DFT results

| crystal | symmetry | case | theory | remark | average volume per atom [Å^3/atom] | experiment |
|---|---|---|---|---|---|---|
| Zr4CuGa | I422 | - | PET-OMat-S (machine-learned potential) | - | 19.8 | - |
| LaAuAl | P-6m2, no. 187 | - | rev-vdW-DF2 | - | 23.9 | - |
| Mn2CoSn | F-43m, no. 216 | - | GGA-PBEsol | doubtful | 13.0 | - |
| NiIr5 | Cmmm, no. 65 | - | r2SCAN meta-GGA | - | 13.7 | - |
| SbAsSe3 | P2_1/m, no. 11 | - | r²SCAN+rVV10 | - | 26.0 | - |
| WCo7 | I4/mmm | - | GGA-PBEsol | - | 10.8 | - |
| Ba4AgAuO6 | Cmcm, no. 63 | under 15 GPa pressure | GGA-PBEsol | - | 15.4 | Ba4AgAuO6 (Cmcm) at ambient pressure: volume 18.22 Å³/atom (diffraction) |
| In5Al2GaN8 | Cm | - | r²SCAN+rVV10 | - | 13.5 | - |
| orthorhombic chromous iodide | - | - | SevenNet-0+D3(BJ) (machine-learned potential) | doubtful: it relaxed to a cell whose proportions differ from the given one's by over 8% | 29.7 | volume 33.43 Å³/atom (diffraction) |
| YPt7In2 | I4/mmm, no. 139 | - | r2SCAN meta-GGA | - | 18.7 | - |
| Ba2PtAgN | P4/mmm, no. 123 | - | SOGGA | - | 24.5 | - |
| Eu4Pd5P5 | Cmcm | - | PBE+U | - | 20.2 | - |